Formula, Symmetry, System, Functional, Theoretical band gap [eV], measured
NbS₂ (niobium disulfide), #187, -, SCAN+rVV10, 0.00, "NbS2 (P63/mmc): band gap = 0 eV (a metal, no gap)"
Pa₂MgCa₃N₆, #12, -, hybrid DFT (HSE06), 2.30, -
NiSnBr6, P-31c, -, r2SCAN+U+rVV10, 2.30, -
KCdPdCl6, C2, -, hybrid DFT (HSE06), 1.96, -
KNb₃O₈ (potassium triniobate), #63, with r2SCAN cell and atomic positions, B3LYP, 4.45, band gap = 3.7 eV (powder)
BiInRb₂Br₆, #146, -, SCAN, 1.57, -
half-Heusler PbPdZr, #216, -, hybrid DFT (HSE06), 0.52, -
Mg₃Ba, #194, at the lattice parameters of CaMg₃, hybrid DFT (HSE06), 0.00, -
CuNi₂Co₂, #164, -, DFT (r2SCAN), 0.00, -
AlRhIrMg, #216, "(1 1 0) face, 8.5 Å thick layer", r2SCAN+SOC, 0.00, -
Zn₂CaAsN, #63, -, hybrid DFT (HSE06), 0.60, -
SnCuLaS₃, #62, -, DFT (r2SCAN), 1.09, -